With HSE06, we obtain for NH4CdBr3 (space group Pnma, no. 62) an electronic permittivity of 3.41, a refractive index of 1.85, a birefringence of 0.081, a reflectance below the gap of 0.088 and an electronic polarisability of 16.1 Å³ per formula unit.
With r2SCAN+U+rVV10, we obtain for KCu2TeCl8 (space group P-1, no. 2) a volume of 26 Å³ per atom.
Calculations on ordered LiTa0.25Nb0.75O3 (space group R3, no. 146) (T = 300 K) with r2SCAN yield a cubic forces at classical thermal displacements percent of harmonic of 16, a four phonon percent of heat carrying phonons scattering of 6 and a tunnelling percent of conductivity of 17.
With r2SCAN, we obtain for Sr2MgNi4Ge3 (space group P-4m2, no. 115) a colour CIELAB (L*) of 79, a colour CIELAB (a*) of 1, a colour CIELAB (b*) of 12 and a colour CIELAB (C*) of 12.
With GW (G₀W₀@HSE06), we obtain for V2O3 (space group C2/c, no. 15) a calculated least direct gap of 2.32 eV, a calculated band gap with spin-orbit coupling of 2.25 eV, a quasiparticle weight at valence top of 0.74 and a quasiparticle weight at conduction bottom of 0.75. In the lab, V2O3 (C2/c) shows a band gap of 0.75 eV (monoclinic, antiferromagnetic insulator, single crystal, optical conductivity) and a band gap of 0.6 eV (at an unstated temperature).
Calculations on YPt2Cu (space group P4/mmm) with r2SCAN yield a daylight through a 10 nm film of 16 %, a width of hyperbolic range of 0.00 eV and a mean interband ε2 from 800 to 2500 nm of 23.
Calculations on a LaOF(100)/NiAl(110) junction with r2SCAN+rVV10 (remark: this method missed its lab check) yield a static permittivity of the film along the normal of 15.0.
With r2SCAN, we obtain for DyOs2Si2 (space group I4/mmm) a mean Bader charge (Dy) of 1.71 e, a mean Bader charge (Os) of -1.54 e and a mean Bader charge (Si) of 0.69 e.
With HSE06, we obtain for Sn2P2Se6 (space group R-3, no. 148) a calculated least direct gap of 1.96 eV, a density of 4.14 g/cm³ and an energy above competing phases of 26 meV/atom. As measured, Sn2P2Se6 (phase not stated) has a density of 5.11 g/cm³ (monoclinic). As measured, Sn2P2Se6 (Pc) has a band gap of 2.0 eV (77 K).
Calculations on NbNiTe5 (space group Cmcm, no. 63) with r2SCAN+rVV10 yield a spin polarisation of the current, negative for the minority spin of 0.00 %, a root-mean-square Fermi velocity of 5.95 10⁵ m/s, a lowest plasma frequency of any direction of 1.39 eV, a resistivity times mean free path of 36.4 10⁻¹⁶ Ω m², a resistivity times mean free path, along the best axis of 21.3 10⁻¹⁶ Ω m² and a resistivity times mean free path, along the worst axis of 115.7 10⁻¹⁶ Ω m².
With r2SCAN, we obtain for In5Ga2As7 (space group R3m, no. 160) an energy of formation of -0.4 eV per atom.
With r2SCAN+rVV10, we obtain for TiGeTe (space group P4/nmm, no. 129) a volume of 21 Å³ per atom.
With r2SCAN, we obtain for Zn(NO3)2 (space group R-3) an isochoric specific heat at 298 K of 0.729 J/(g K).
Calculations on Zn2Mn2Nb2O9 (space group P-3c1) with r2SCAN+U yield a calculated band gap of 2.2 eV.
With r2SCAN+rVV10, we obtain for Sr2GaAlSe5 (space group Cmc21) (at 300 K) a lattice thermal conductivity of 1.3 W/(m K), an isotopically pure lattice thermal conductivity of 1.3 W/(m K), a lattice thermal conductivity in 100 nm grains of 1.1 W/(m K), a lattice thermal diffusivity of 0.82 mm²/s, an isochoric heat capacity of 1.57 MJ/(m³ K) and a heat capacity weighted anharmonic linewidth percent of frequency of 4.1.
With r2SCAN with HSE06 band edges, we obtain for lithium incorporated on the calcium sublattice (LiCa) in Ca2Al2O5 (space group Fmmm, no. 69) (remark: further charges may be stable) a transition level above valence band (0/-1) of 1.06 eV and a transition level below conduction band (0/-1) of 4.10 eV.